DFT results

Within HSE06@PBE, a two-dimensional crystal of ordered Sn0.5Ge0.5S (Pmc21, orthorhombic) (layer count 2) is found to have a calculated band gap of 1.63 eV.
MgCdZn6O8 (Cm) was studied in HSE06@PBE, where its calculated band gap equals 2.53 eV.
TlBa2VO6 (Fm-3m, cubic) was studied in DD-r2SCANH with spin-orbit coupling, where its calculated band gap equals 2.78 eV.
OsBeSi (P4/nmm, tetragonal) was studied in DFT (r2SCAN), where its calculated band gap equals 0.41 eV.
Within hybrid DFT (HSE06), RbZnSb (P63/mmc, hexagonal) is found to have a calculated band gap of 1.12 eV.
Within HSE06+D3, ordered W0.5Mo0.5Te2 (P-6m2, hexagonal) is found to have a calculated band gap of 0.91 eV.
β-Sn (I41/amd, tetragonal) (pressure: 4.5 GPa) was studied in PBE+SOC, where its calculated band gap equals 0.00 eV. As measured, Sn (I41/amd) at ambient pressure has a band gap of 0 eV (a metal, no gap).
Within GLLB-SC, CdGeN2 (R-3m, rhombohedral) is found to have a calculated band gap of 0.82 eV.